1. BaTi4O9 (space group Pmmn), neutral Ba vacancy, Ba-rich: r2SCAN total magnetic moment change ΔM 0.0 μB
2. cubic RbSrAsO3 (space group P213): PBEsol incompressibility 32 GPa
3. TaTeSe (space group P21/m): r2SCAN+rVV10 elastic stiffness C44 12.8 GPa, elastic stiffness C55 13.1 GPa, elastic stiffness C66 48.8 GPa, elastic stiffness C15 2.8 GPa, elastic stiffness C25 -5.8 GPa, elastic stiffness C35 4.0 GPa
4. BaSi4O9 (space group P-6c2): r2SCAN enthalpy of formation -3.10 eV atom⁻¹
5. monoclinic Y3IrZn3 (space group C2/m): r2SCAN average net Bader charge per Y atom 1.58 e, average net Bader charge per Ir atom -1.94 e, average net Bader charge per Zn atom -0.94 e
6. trigonal Ba3Hf2TiO9 (space group P-3m1), free carriers (electrons): HSE06 + spin-orbit coupling Seebeck coefficient (1e+18 cm⁻³ doping, 300 K) -573 μV K⁻¹, Seebeck coefficient (1e+19 cm⁻³ doping, 300 K) -377 μV K⁻¹, Seebeck coefficient (1e+20 cm⁻³ doping, 300 K) -199 μV K⁻¹, Seebeck coefficient (1e+21 cm⁻³ doping, 300 K) -83 μV K⁻¹
7. tetragonal hafnia, C dopant on an O site: r2SCAN with HSE06 band edges (remark: further charges may be stable) PL band width W(300 K) for hole capture by the +3 state 0.84 eV
8. orthorhombic Ba2BiInSe5 (1 0 0) (space group Cmc21), terminated by half a plane of Ba2BiInSe5, with Ba2BiInSe5 beneath: r2SCAN+rVV10 surface energy 0.72 J m⁻²
9. orthorhombic V12PtSi3 (space group Pmmm): r2SCAN real relative permittivity (n² − k²) at 633 nm -4.4, imaginary relative permittivity (2nk) at 633 nm 34
10. monoclinic CH7N7O4 (space group Pc), +2.4% biaxial strain in the (001) plane: r2SCAN+D3(BJ) volume 9.1 Å³ per atom; vs lab value: unstrained CH7N7O4 (Pc): volume 9.59 Å³/atom (293 K, diffraction)
11. Cs2OsO2F4 (space group C2/m), -1.2% uniaxial strain along [001]: PBEsol lowest zone-center optical phonon frequency (negative if imaginary) 52.48 cm-1
12. trigonal Mg2SiS4 (space group P-3m1), +2% uniaxial strain along [11-20]: HSE06 computed bandgap 3.31 eV
13. tetragonal K8ZnTe2Se4 (space group I-4): r2SCAN with independent particles and HSE06's gap, at long wavelengths long-wavelength birefringence in the independent-particle approximation 0.835, zero-frequency IPA refractive index n(0) 2.38
14. HoMnCu4P3 (space group Pnma): r2SCAN first-neighbor distance r(Cu–P) 2.33 Å, first-neighbor distance r(Mn–P) 2.45 Å, first-neighbor distance r(Ho–P) 2.84 Å
15. ErMg(100) [Pm-3m]/HfS2(0001) [P-3m1] Schottky contact: r2SCAN+rVV10 with HSE06 band edges (remark: this method failed a lab check: a barrier's change between two metals on one substrate; 4f levels left out) n-type SBH 0.24 eV, p-type SBH 1.60 eV
16. orthorhombic GdBiF6 (space group Amm2): r2SCAN T_Curie 0.47 K, T_MFA 1.0 K, paramagnetic Curie temperature θp 1.0 K, energy span of the magnon dispersion 0.11 meV
17. monoclinic LaAs2P3 (space group P21/m), at 300 K: r2SCAN median heat-carrier speed in the least thermally conductive direction 1.0 km s⁻¹, median τph (heat carriers, lowest-κ direction) 7.7 ps
18. cubic barium zirconate, K dopant on a Ba site, in the growth that favours it most: r2SCAN with HSE06 band edges (remark: further charges may be stable) formation energy in the -1 charge state with the Fermi level at the valence band maximum 1.64 eV
19. orthorhombic CdV3O7 (space group Pnma): r2SCAN+U energy above the ground-state hull 8 meV atom⁻¹, ρ 4.45 g/cc
20. Cs3RbAu2P2 (space group Pm): PBEsol lowest zone-center optical phonon frequency (negative if imaginary) 32.93 cm-1
21. monoclinic AcCr4Am3O12 (space group Pm): r2SCAN+U Cr-site μ_spin magnitude (incl. SOC) 2.35 μB, Am-site μ_spin magnitude (incl. SOC) 5.30 μB, net spin magnetisation including spin-orbit coupling 17.50 μB per formula unit
22. tetragonal MgCdSn2As4 (space group I-4), at 300 K: r2SCAN+rVV10 phonon frequency below which 50% of the heat is carried 30 cm-1, phonon frequency below which 90% of the heat is carried 75 cm-1
23. hexagonal CsNiH3 (space group P63/mmc): r2SCAN EFG Vzz (Cs) 9.13 ×10²¹ V/m², EFG asymmetry parameter η at the Cs site 0.00, absolute value of eQV_zz/h at the cesium nucleus 0.757 MHz, highest Cs NQR frequency 0.162 MHz, EFG Vzz (Ni) -2.49 ×10²¹ V/m², EFG asymmetry parameter η at the Ni site 0.00
24. rhombohedral Ba4HfS6 (space group R-3c): r2SCAN+rVV10 shifted to the HSE06 gap ordinary index no at 589 nm (E ⊥ c) 2.45, refractive index at 589 nm for light polarized along c 2.48
25. Ta6WMo5 (space group Immm): r2SCAN computed bandgap 0.00 eV
26. Ge covered by amorphous Sc0.7Si0.3O1.65: dielectric-dependent PBE0 (remark: a learned potential made the glass; this method failed its lab check) computed band-gap energy of the gate insulator 6.839 eV
27. triclinic PdPt4Sb (space group P-1): r2SCAN bare plasma frequency ωpl 3.63 eV, root-mean-square Fermi velocity 3.38 ×10⁵ m/s, figure of merit ρ0λ 14.1 ×10⁻¹⁶ Ω m², min. plasma freq. 3.22 eV, maximum plasma frequency 4.09 eV, ρ0λ along the best axis 12.0 ×10⁻¹⁶ Ω m²
28. monoclinic Sc6SnP2S3 (space group C2/m): r2SCAN ρλ along the worst axis 28.2 ×10⁻¹⁶ Ω m²
29. bilayer with MgPSe3 on top of ZrSSe: r2SCAN+rVV10 interlayer adhesion energy 12.9 meV/Å^2, vdW gap width 3.48 Å, interfacial dipole step ΔV -0.124 eV
30. cubic trichromium silicide (space group Fm-3m): PBEsol+DMFT computed bandgap 0.00 eV; vs lab value: Cr3Si (A15, Pm-3n): band gap 0 eV (metallic, no gap)
31. orthorhombic Sc2ZrP3 (space group Pnma): r2SCAN CIELAB lightness L* 68, CIELAB a* -2, CIELAB b* -4, CIELAB chroma 5
32. titanium dioxide-II (1 1 0), 10.5 Å film: PBEsol surface energy 0.99 J m⁻²; vs lab value: TiO2 (rutile, P42/mnm): mean surface energy 2.2 J/m² (surface enthalpy)